Calculated properties

intermetallic Zr₂Bi in Cmcm was studied in r²SCAN, where its mean interband ε″ (800–2500 nm) equals 33.
the CaSi/CdS(101̄0) metal-semiconductor junction was studied in r2SCAN with HSE06 band edges (remark: this method failed a lab check: a barrier's change between two contacts on one III–V crystal; this method failed a lab check: a barrier's change between two nitrides or other such compounds on Si or Ge), where its n-type Schottky barrier height equals -0.16 eV and its p-type Schottky barrier height equals 2.33 eV.
Within r²SCAN, intermetallic NiGa₅ in I4/mcm is found to have a spectral width of the indefinite-permittivity range of 0.00 eV and a mean interband ε″ (800–2500 nm) of 61.
Positive charge carriers (holes) in BaCO₃ in Pmmn was studied in r2SCAN with spin–orbit coupling, where its maximum PF/τ at 300 K equals 13 ×10¹⁰ W/(m K² s), its maximum PF/τ at 600 K equals 30 ×10¹⁰ W/(m K² s) and its maximum PF/τ at 900 K equals 39 ×10¹⁰ W/(m K² s).
the orthorhombic Si₂CN₄(100)/tetragonal GeO₂(100) interface was studied in r2SCAN+rVV10 with HSE06 band edges, where its valence-band edge of the film above that of the substrate equals 1.96 eV and its conduction-band edge of the film above that of the substrate equals 3.98 eV.
Within r²SCAN, Co5Ir in Amm2 is found to have a magnetic moment of 1.61 μB per atom.
MgNb2O6 in Pbcn was studied in r²SCAN (remark: without LO-TO splitting), where its highest-frequency Γ mode without LO–TO splitting equals 907 cm^-1. When MgNb2O6 (Pbcn) is measured, the highest zone-centre phonon is 906.8 cm⁻¹ (powder, doped, Raman).
ReBr₂Cl₂ in Fdd2 was studied in r2SCAN+rVV10, where its E_form equals -0.57 eV atom⁻¹.
Within r²SCAN, Na₃OCl in Pm3̄m (remark: has imaginary modes) is found to have a lowest phonon frequency ω_min (imaginary shown as negative) of -51 cm^-1, a highest lattice vibrational frequency of 478 cm^-1 and a highest LO phonon frequency at Γ of 478 cm^-1.
Within r2SCAN shifted to the HSE06 gap, La₃Ge₆N₁₁ in P4bm is found to have a refractive index in the long-wavelength limit of 2.27, a high-frequency dielectric constant of 5.16, a refractive index n (λ = 589 nm) of 2.34, a Δn (long-wavelength limit) of 0.041, a birefringence at 589 nm of 0.045 and an Abbe's number of 25.
Within r²SCAN, V2FeAl in I4/mmm is found to have a ρλ along the worst axis of 30.6 ×10⁻¹⁶ Ω m² and a transport spin polarization Pt of 51 %.
Within r2SCAN with HSE06 band edges, a LaTi gate on amorphous ZrO₂ (remark: a learned potential made the glass; doubtful) is found to have a p-type Schottky barrier height of 4.32 eV.